Computed values

compound	symmetry	system	theory	remark	result	measured
Pd3Cu2Au3	Pmmm	-	DFT-r2SCAN	-	bare intraband plasma frequency ħω_p 6.21 eV; lowest of the three principal unscreened plasma energies 5.94 eV; plasmonic quality factor −ε_1/ε_2 at 633 nm 0.50; solar absorptance of an opaque sample 34 %; VLT (10 nm film) 30 %; hyperbolic window width 0.00 eV	-
potassium lithium niobium oxide KLiNb2O6	R3	-	DFT-PBEsol	doubtful: the cell and its end members may not have kept one structure	mixing energy relative to LiNbO3 and KNbO3 in the R-3 structure 17.16 meV atom⁻¹	-
LaAg2Al2 intermetallic	P4/nmm	-	DFT-r2SCAN	-	absorption cross section per unit volume of a small sphere in water from 400 to 700 nm 26 μm²/μm³; absorption cross section per unit volume of a small sphere in water from 700 to 1350 nm 6.8 μm²/μm³	-
Ti8Ru3Pd	P4/mmm	-	DFT-HSE06	-	average DOS within approximately ±0.4 eV of the Fermi level 0.638 states/eV per atom	-
YMgAg intermetallic	P-62m	-	DFT-r2SCAN	-	volume 23.5 Å³/atom	volume = 23.37 Å³/atom (diffraction)
BiSbTe3	P2_1/m	free-standing 2D crystal, 2L	r2SCAN+D4	-	theoretical E_g^dir 0.747 eV	-
ZrRhPdAl intermetallic	F-43m	-	DFT-r2SCAN	-	4d-projected local density of states at the Fermi level per eV per zirconium atom 0.68; 4d-projected local density of states at the Fermi level per eV per rhodium atom 0.75; 4d-projected local density of states at the Fermi level per eV per palladium atom 0.38; 3p-projected local density of states at the Fermi level per eV per aluminum atom 0.51	-
CsTlHfF6	P312	-	DFT-r2SCAN	-	electron density-of-states effective mass 1.7 m_e; N_C (300 K) 5.8e+19 per cm³; energy separation to the next conduction band 1.52 eV; valence-band hole effective mass 9.5 m_e; m_h* (DOS) 12 m_e; N_V (300 K) 1.1e+21 per cm³	-
Be2Te7Cl6	Pnnm	-	r2SCAN+rVV10	-	minimum beryllium–chlorine bond distance d_min 1.98 Å; d_NN(Te–Te) 2.79 Å	-
Ag2SiTe3	Cc	-	HSE06 + SOC	-	ratio of electrical conductivity to relaxation time along the highest-conductivity axis at 600 K without doping 0.00044 ×10¹⁸ per Ω m s; ratio of electrical conductivity to relaxation time along the highest-conductivity axis at 900 K without doping 0.018 ×10¹⁸ per Ω m s; undoped electrical conductivity normalised by relaxation time τ (second principal axis, 600 K) 0.00022 ×10¹⁸ per Ω m s; undoped electrical conductivity normalised by relaxation time τ (second principal axis, 900 K) 0.0090 ×10¹⁸ per Ω m s; undoped conductivity-to-relaxation-time ratio in the third most conductive principal direction at 600 K 0.00022 ×10¹⁸ per Ω m s; undoped conductivity-to-relaxation-time ratio in the third most conductive principal direction at 900 K 0.0081 ×10¹⁸ per Ω m s	-
LiCl·2H2O	P21/c	-	r2SCAN+rVV10	-	volume 9.6 Å³/atom	-
francium rubidium platinum oxide FrRb2PtO4	Immm	-	r2SCAN shifted to the HSE06 gap	-	theoretical absorption onset energy minus bandgap 0.06 eV; absorption threshold for vertical transitions at α = 10 μm⁻¹ 2.42 eV; direct-transition absorption coefficient α(589 nm) 0.00 per μm; maximum theoretical PV efficiency for a 0.5-micrometer-thick absorber (direct absorption only) 13.1 %	-
RhLa4Te2Se	P2/m	-	r2SCAN+rVV10	-	volume 30.8 Å³/atom	-
silver bismuth aluminum selenide Ag2BiAlSe4	Pmn2_1	-	r2SCAN+rVV10	-	formation energy -0.44 eV per atom	-
BeSO4	I-4	-	DFT-r2SCAN	-	phonon contribution to the Helmholtz free energy (T = 50 K) 111 meV atom⁻¹; phonon contribution to the Helmholtz free energy (T = 100 K) 111 meV atom⁻¹; phonon contribution to the Helmholtz free energy (T = 200 K) 105 meV atom⁻¹; phonon contribution to the Helmholtz free energy (T = 298 K) 95 meV atom⁻¹; phonon contribution to the Helmholtz free energy (T = 600 K) 35 meV atom⁻¹; phonon contribution to the Helmholtz free energy (T = 1000 K) -92 meV atom⁻¹	-
tetragonal AlGaAs2 (001) [zincblende (100)] covered by orthorhombic ZnCl2 (010)	-	-	r2SCAN+rVV10	-	ideal work of separation 0.69 J m-2; shortest interatomic distance across the interface 2.14 Å; interface dipole potential 0.97 eV	-
magnesium nickel aluminum oxide Mg30NiAlO32	P4/mmm	-	r2SCAN+U	-	mean net atomic charge of Mg from Bader analysis 1.74 e; mean net atomic charge of Ni from Bader analysis 0.65 e; mean net atomic charge of Al from Bader analysis 2.58 e; mean net atomic charge of O from Bader analysis -1.74 e	-
SrCa3Ni intermetallic	P-1	-	r2SCAN+rVV10	-	absolute value of the nuclear quadrupole coupling constant of nickel 5.96 MHz; highest ν_NQR(Ni) 3.33 MHz	-
niobium vanadium oxide NbV2O6	P1	at T = 300 K	r2SCAN+U	-	cubic-to-harmonic force ratio in percent at classical thermal displacements 14; Γ_4ph as a percentage of Γ_total for heat-carrying phonons 3; percentage of κ_lat carried by phonon coherences 4	-
tetragonal Ti3Ge (100) covered by orthorhombic Pd7Se4 (100)	-	-	r2SCAN+rVV10	-	ideal work of separation 4.16 J m-2; shortest interatomic distance across the interface 2.50 Å	-
mixed-valence perovskite AuCsI3	-	holes	HSE06 + SOC	-	thermopower at 600 K for a doping level of 1e+18 cm⁻³ 574 μV K⁻¹; thermopower at 600 K for a doping level of 1e+19 cm⁻³ 386 μV K⁻¹; thermopower at 600 K for a doping level of 1e+20 cm⁻³ 198 μV K⁻¹; thermopower at 600 K for a doping level of 1e+21 cm⁻³ 60 μV K⁻¹	-
SnGeTe2	R3m	Ni atom occupying a Ge lattice site	r2SCAN+rVV10 with HSE06 band edges	-	charge-state transition level (0/-2) referenced to the VBM 0.14 eV; charge-state transition level (0/-2) under the CBM 0.14 eV	-
CaOBr2	Cm	-	DFT-r2SCAN	-	m_h* (DOS) 2.0 m_e; N_V (300 K) 7.1e+19 per cm³; energy offset between the first and second valence bands 0.19 eV	-
Cs3Cu2MnCl8	P21/m	-	DFT-HSE06	-	largest unsigned sphere-projected magnetic moment among manganese sites 4.43 μB; largest unsigned sphere-projected magnetic moment among copper sites 0.36 μB	-